Simulation summary

rhombohedral germanium monotelluride (under biaxial strain of +1% in the (0001) plane) was studied in hybrid DFT (HSE06), where its computed lowest direct band-gap energy E$_{dir}$ equals 1.067 eV.
Cu2 Hg1 S4 Si1 [I$\bar{4}$2m, No. 121] was studied in HSEsol+SOC, where its computed lowest direct band-gap energy E$_{dir}$ equals 1.561 eV.
SrCaZrPbO6 [R3] (+1.6% uniaxial strain along [1-100]) was studied in DFT (PBEsol), where its computed lowest direct band-gap energy E$_{dir}$ equals 2.487 eV.
Mg1 Pb3 Se2 Te2 [R3m, No. 160] (under biaxial strain of -2% in the (10$\bar{1}$0) plane) was studied in DFT (r2SCAN), where its computed lowest direct band-gap energy E$_{dir}$ equals 0.923 eV.
Within optB88-vdW, C$_{48}$H$_{26}$N$_{20}$ [P$\bar{1}$, No. 2] (at 3 GPa) (remark: doubtful: the gap is so narrow that the bands may be crossed or inverted) is found to have a computed lowest direct band-gap energy E$_{dir}$ of 0.156 eV.
SiO2 [Ama2] was studied in DFT (r2SCAN), where its computed lowest direct band-gap energy E$_{dir}$ equals 6.383 eV. Experiment gives SiO2 (P42/mnm) an optical gap of 8.75 eV (single crystal, 290 K, optical absorption threshold).
Within DD-PBE0, Cl4 Ga1 Hg1 [P$\bar{1}$, No. 2] (ε_[100] = +2.4%, uniaxial) is found to have a computed lowest direct band-gap energy E$_{dir}$ of 5.268 eV.
Ga1 In1 N6 Sc4 [P2/m, No. 10] was studied in TPSSh, where its computed lowest direct band-gap energy E$_{dir}$ equals 1.768 eV.
ordered In$_{0.25}$Ga$_{0.75}$As [P$\bar{4}$3m, No. 215] was studied in hybrid DFT (HSE06), where its computed lowest direct band-gap energy E$_{dir}$ equals 0.921 eV. Experimentally, In0.25Ga0.75As (alloy, F-43m) has a band gap of 1.18 eV (film, strained on GaAs, optical measurement).
Within sX-LDA, I3 K1 Sr1 [Cmcm, No. 63] is found to have a computed lowest direct band-gap energy E$_{dir}$ of 4.199 eV.
C5FeO5 [C2/c] (+2% biaxial strain in the (001) plane) was studied in evGW0@r2SCAN, where its computed lowest direct band-gap energy E$_{dir}$ equals 6.880 eV.
Within r2SCAN+rVV10, Ag2 Se4 W1 [I$\bar{4}$2m, No. 121] is found to have a computed lowest direct band-gap energy E$_{dir}$ of 1.474 eV.
Within HSE06+D3(BJ), C26H12Se8 [P-1] (on the lattice of C26H12S8) is found to have a computed lowest direct band-gap energy E$_{dir}$ of 1.827 eV and a hole eff. mass (directional harmonic avg.) of 0.793 m₀.
Within vdW-DF3-opt2, the (0 1 0) surface of Al1 In2 Sb3 [Imm2, No. 44] (13.5-Å-thick slab) is found to have a computed lowest direct band-gap energy E$_{dir}$ of 0.671 eV.
Within mTASK, Ag2 La1 Li1 P2 [P$\bar{3}$m1, No. 164] is found to have a computed lowest direct band-gap energy E$_{dir}$ of 1.519 eV.
Within DFT (r2SCAN), ordered In$_{0.5}$Ga$_{0.25}$Al$_{0.25}$N [P3m1, No. 156] is found to have a computed lowest direct band-gap energy E$_{dir}$ of 0.794 eV.
Within DFT (PBEsol), the (0 0 1) surface of Br6 Tl2 Zr1 [C2/m, No. 12] (12.2-Å-thick slab) is found to have a computed lowest direct band-gap energy E$_{dir}$ of 2.521 eV.
Within HSE03, Pb3 S1 Se1 Te2 Zn1 [Pm, No. 6] (ε = +2.4% along [001], all other strain components zero) is found to have a computed lowest direct band-gap energy E$_{dir}$ of 1.250 eV.
ordered Ge$_{0.5}$Sn$_{0.5}$O$_{2}$ [C2, No. 5] (at 7.5 GPa) was studied in HSE06@PBE, where its computed lowest direct band-gap energy E$_{dir}$ equals 3.210 eV.
Within hybrid DFT (HSE06), Li3Tl2Br5 [C2/m] is found to have a computed lowest direct band-gap energy E$_{dir}$ of 4.291 eV.
Ge1 Pb1 Se1 Te1 [R3m, No. 160] (in the PbSnSeTe lattice) was studied in hybrid DFT (HSE06), where its computed lowest direct band-gap energy E$_{dir}$ equals 1.091 eV.
Al1 Hg1 In1 Te4 [I$\bar{4}$, No. 82] was studied in hybrid DFT (HSE06), where its computed lowest direct band-gap energy E$_{dir}$ equals 1.519 eV.
Zn3S2Te [I-4m2] was studied in WC, where its computed lowest direct band-gap energy E$_{dir}$ equals 0.976 eV.
lanthanum orthoantimonate [C2/c, No. 15] was studied in DFT (r2SCAN), where its computed lowest direct band-gap energy E$_{dir}$ equals 3.112 eV.
Within GW (G0W0 from PBE), scheelite-type calcium molybdate [I4$_{1}$/a, No. 88] ([110], [001] shear strain component = +2.25%) is found to have a computed lowest direct band-gap energy E$_{dir}$ of 5.598 eV. As measured, unstrained CaMoO4 (I41/a) has a band gap of 4.76 eV (single crystal, optical absorption edge).
Within r2SCAN+D3(BJ), ordered Zr$_{0.5}$Ti$_{0.5}$SeS [P2/m, No. 10] is found to have a computed lowest direct band-gap energy E$_{dir}$ of 0.461 eV.
Within revM06, Mg3SSe2 [Immm] is found to have a computed lowest direct band-gap energy E$_{dir}$ of 4.623 eV.
Within AM05, LaYO3 [P-3m1] is found to have a computed lowest direct band-gap energy E$_{dir}$ of 3.988 eV.
Sn3GeO8 [P-4m2] (-2% biaxial strain in the (110) plane) was studied in DD-PBE0, where its computed lowest direct band-gap energy E$_{dir}$ equals 4.432 eV.
Within rev-vdW-DF2, Ge4SSeTe2 [R3m] is found to have a computed lowest direct band-gap energy E$_{dir}$ of 0.706 eV.
As2 Ba3 In2 P2 [Cm, No. 8] was studied in r2SCAN0, where its computed lowest direct band-gap energy E$_{dir}$ equals 1.880 eV.
La1 Mo2 N6 Y1 [Amm2, No. 38] (under biaxial strain of -0.75% in the (010) plane) was studied in hybrid DFT (HSE06), where its computed lowest direct band-gap energy E$_{dir}$ equals 1.902 eV.